Values from experiment

ZrAl3 (I4/mmm, Z = 4, diffraction) | lab-measured | unit cell volume 276 Å³
CaV2P2O10 (Fdd2, 120 atoms per cell, 293 K, diffraction) | lab-measured | unit cell volume 1340 Å³
NaLiY2F8 (Cmcm, Z = 4, 293 K, diffraction) | lab-measured | unit cell volume 598 Å³
Pr2Pd2Pb (P4/mbm, 10 atoms per cell, diffraction) | lab-measured | unit cell volume 238 Å³
Tl3V5O14 (P31m, Z = 1, 296 K, diffraction) | lab-measured | unit cell volume 336 Å³
MnAs (hexagonal, P63/mmc, Z = 2, X-ray diffraction) | lab-measured | unit cell volume 70 Å³
Lu6WO12 (R-3, hexagonal axes, Z = 3, powder) | lab-measured | unit cell volume 733 Å³
TiBr2 (CdI2 type, P-3m1, Z = 1) | lab-measured | unit cell volume 74 Å³
CsAgCl2 (Cmcm, 16 atoms per cell, diffraction) | lab-measured | unit cell volume 477 Å³
C14H14CdCl2N2O (P-1, 68 atoms per cell, 293 K, diffraction) | lab-measured | unit cell volume 792 Å³
PH7N2O4 (P212121, 56 atoms per cell, diffraction) | lab-measured | unit cell volume 472 Å³
Mn3Ir (L12 ordered cubic, Pm-3m, Z = 1) | lab-measured | unit cell volume 54 Å³